| crystal | space group | experiment | functional | result |
|---|---|---|---|---|
| Hf5 In3 Zn1 | P6_3/mcm | - | r2SCAN meta-GGA | energy above hull (E_hull) 4 meV/atom; cohesive energy Ec 4.74 eV per atom; total DOS at the Fermi energy 0.60 per eV per atom; Sommerfeld constant without mass enhancement 12.78 mJ/(mol K²); density 11.52 g/cm3; formation energy E_f calculated with spin–orbit coupling (SOC) -0.244 eV per atom |
| Au9 Mg1 Mn2 | P4/mmm | - | r2SCAN meta-GGA | energy above hull (E_hull) 39 meV/atom; cohesive energy Ec 3.50 eV per atom; total DOS at the Fermi energy 0.35 per eV per atom; Sommerfeld constant without mass enhancement 10.0 mJ/(mol K²); density 15.35 g/cm3; formation energy E_f calculated with spin–orbit coupling (SOC) -0.266 eV per atom |
| Fe4 Sn1 Zr1 | F-43m | - | r2SCAN meta-GGA | energy above hull (E_hull) 65 meV/atom; cohesive energy Ec 4.74 eV per atom; total DOS at the Fermi energy 0.98 per eV per atom; Sommerfeld constant without mass enhancement 13.92 mJ/(mol K²); density 8.00 g/cm3; formation energy E_f calculated with spin–orbit coupling (SOC) -0.133 eV per atom |
| Ge1 Pd1 Sr1 | P2_1/c | - | r2SCAN meta-GGA | energy above hull (E_hull) 0.0 meV/atom; cohesive energy Ec 4.06 eV per atom; total DOS at the Fermi energy 0.25 per eV per atom; Sommerfeld constant without mass enhancement 1.77 mJ/(mol K²); density 6.27 g/cm3 |
| Ni3 Zn2 | Fdd2 | - | r2SCAN meta-GGA | energy above hull (E_hull) 108 meV/atom; cohesive energy Ec 3.48 eV per atom; total DOS at the Fermi energy 0.62 per eV per atom; Sommerfeld constant without mass enhancement 7.25 mJ/(mol K²); density 8.88 g/cm3 |
| Al3 C3 Y2 Zr4 | C2/c | - | r2SCAN meta-GGA | energy above hull (E_hull) 47 meV/atom; cohesive energy Ec 6.11 eV per atom; total DOS at the Fermi energy 0.36 per eV per atom; Sommerfeld constant without mass enhancement 10.1 mJ/(mol K²); density 5.01 g/cm3 |
| Ag1 Au2 Cu1 | P4/mmm | - | r2SCAN meta-GGA | energy above hull (E_hull) 45 meV/atom; cohesive energy Ec 3.43 eV per atom; total DOS at the Fermi energy 0.27 per eV per atom; Sommerfeld constant without mass enhancement 2.52 mJ/(mol K²); density 14.65 g/cm3; formation energy E_f calculated with spin–orbit coupling (SOC) -0.031 eV per atom |
| Ag1 Ga3 Hf2 | Cm | - | r2SCAN meta-GGA | energy above hull (E_hull) 95 meV/atom; cohesive energy Ec 4.39 eV per atom; total DOS at the Fermi energy 0.35 per eV per atom; Sommerfeld constant without mass enhancement 4.92 mJ/(mol K²); density 10.69 g/cm3; formation energy E_f calculated with spin–orbit coupling (SOC) -0.372 eV per atom |
| Mo2 Pt1 Rh5 | Amm2 | - | r2SCAN meta-GGA | energy above hull (E_hull) 8 meV/atom; cohesive energy Ec 5.78 eV per atom; total DOS at the Fermi energy 0.83 per eV per atom; Sommerfeld constant without mass enhancement 15.68 mJ/(mol K²); density 13.18 g/cm3; formation energy E_f calculated with spin–orbit coupling (SOC) -0.266 eV per atom |
| Sc6Ru5Ag | Immm | - | r2SCAN meta-GGA | energy above hull (E_hull) 0.0 meV/atom; cohesive energy Ec 5.44 eV per atom; total DOS at the Fermi energy 0.55 per eV per atom; Sommerfeld constant without mass enhancement 15.5 mJ/(mol K²); density 7.30 g/cm3 |
| Cu2FeSnS4 (copper iron tin sulfide) | P-42m | Cu2FeSnS4 (I-42m): formation enthalpy -417.3 kJ/mol (298.15 K, calorimetry of reaction from binary sulfides); Cu2FeSnS4 (stannite, I-42m): density 4.4 g/cm³ (mineral specific gravity) | r2SCAN meta-GGA | energy above hull (E_hull) 19 meV/atom; cohesive energy Ec 3.92 eV per atom; total DOS at the Fermi energy 0.013 per eV per atom; Sommerfeld constant without mass enhancement 0.24 mJ/(mol K²); density 4.54 g/cm3; formation energy E_f calculated with spin–orbit coupling (SOC) -0.476 eV per atom |
| Ca1 Nb1 O3 | Pnma | - | r2SCAN meta-GGA | energy above hull (E_hull) 62 meV/atom; cohesive energy Ec 6.47 eV per atom; total DOS at the Fermi energy 0.33 per eV per atom; Sommerfeld constant without mass enhancement 3.95 mJ/(mol K²); density 4.92 g/cm3 |
| Au2 Ba3 Rh1 | Pnma | - | r2SCAN meta-GGA | energy above hull (E_hull) 10 meV/atom; cohesive energy Ec 3.66 eV per atom; total DOS at the Fermi energy 0.55 per eV per atom; Sommerfeld constant without mass enhancement 7.86 mJ/(mol K²); density 7.76 g/cm3; formation energy E_f calculated with spin–orbit coupling (SOC) -0.589 eV per atom |
| C1 Ga1 Ti2 V1 | P4/mmm | - | r2SCAN meta-GGA | energy above hull (E_hull) 70 meV/atom; cohesive energy Ec 5.53 eV per atom; total DOS at the Fermi energy 0.26 per eV per atom; Sommerfeld constant without mass enhancement 3.10 mJ/(mol K²); density 5.52 g/cm3 |
| P1 Sb2 Zr6 | P-62m | - | r2SCAN meta-GGA | energy above hull (E_hull) 1 meV/atom; cohesive energy Ec 5.64 eV per atom; total DOS at the Fermi energy 0.88 per eV per atom; Sommerfeld constant without mass enhancement 18.63 mJ/(mol K²); density 7.12 g/cm3; formation energy E_f calculated with spin–orbit coupling (SOC) -0.907 eV per atom |
| Ce1 Cu5 Sn1 | Pnma | - | r2SCAN meta-GGA | energy above hull (E_hull) 17 meV/atom; cohesive energy Ec 4.06 eV per atom; total DOS at the Fermi energy 0.39 per eV per atom; Sommerfeld constant without mass enhancement 6.44 mJ/(mol K²); density 8.68 g/cm3; formation energy E_f calculated with spin–orbit coupling (SOC) -0.242 eV per atom |
| Ba6 N1 Pd1 | C2/m | - | r²SCAN+rVV10 | energy above hull (E_hull) 50 meV/atom; cohesive energy Ec 3.18 eV per atom; total DOS at the Fermi energy 0.66 per eV per atom; Sommerfeld constant without mass enhancement 12.48 mJ/(mol K²); density 4.35 g/cm3 |
| Co1 Ga5 Sc3 | P-62m | - | r2SCAN meta-GGA | energy above hull (E_hull) 0.0 meV/atom; cohesive energy Ec 4.10 eV per atom; total DOS at the Fermi energy 0.32 per eV per atom; Sommerfeld constant without mass enhancement 6.66 mJ/(mol K²); density 6.00 g/cm3 |
| Ca2 Ge7 Pt12 | P-3 | - | r2SCAN meta-GGA | energy above hull (E_hull) 4 meV/atom; cohesive energy Ec 5.38 eV per atom; total DOS at the Fermi energy 0.40 per eV per atom; Sommerfeld constant without mass enhancement 19.9 mJ/(mol K²); density 13.8 g/cm3; formation energy E_f calculated with spin–orbit coupling (SOC) -0.606 eV per atom |
| Ca1 La2 Pd3 | P4/mmm | - | r2SCAN meta-GGA | energy above hull (E_hull) 58 meV/atom; cohesive energy Ec 4.46 eV per atom; total DOS at the Fermi energy 0.55 per eV per atom; Sommerfeld constant without mass enhancement 7.86 mJ/(mol K²); density 7.41 g/cm3 |
| La2 Pd3 Si3 | Pmmn | - | r2SCAN meta-GGA | energy above hull (E_hull) 0.0 meV/atom; cohesive energy Ec 5.25 eV per atom; total DOS at the Fermi energy 0.57 per eV per atom; Sommerfeld constant without mass enhancement 10.80 mJ/(mol K²); density 7.14 g/cm3 |
| Co6 Nb3 Ta4 | R-3m | - | r2SCAN meta-GGA | energy above hull (E_hull) 54 meV/atom; cohesive energy Ec 6.23 eV per atom; total DOS at the Fermi energy 0.91 per eV per atom; Sommerfeld constant without mass enhancement 27.8 mJ/(mol K²); density 12.2 g/cm3; formation energy E_f calculated with spin–orbit coupling (SOC) -0.118 eV per atom |
| YMg6Zn6 | Immm | - | r2SCAN meta-GGA | energy above hull (E_hull) 8 meV/atom; cohesive energy Ec 1.97 eV per atom; total DOS at the Fermi energy 0.24 per eV per atom; Sommerfeld constant without mass enhancement 7.3 mJ/(mol K²); density 4.40 g/cm3 |
| In1 N2 Zr4 | Cmcm | - | r2SCAN meta-GGA | energy above hull (E_hull) 87 meV/atom; cohesive energy Ec 6.19 eV per atom; total DOS at the Fermi energy 0.36 per eV per atom; Sommerfeld constant without mass enhancement 5.88 mJ/(mol K²); density 7.27 g/cm3 |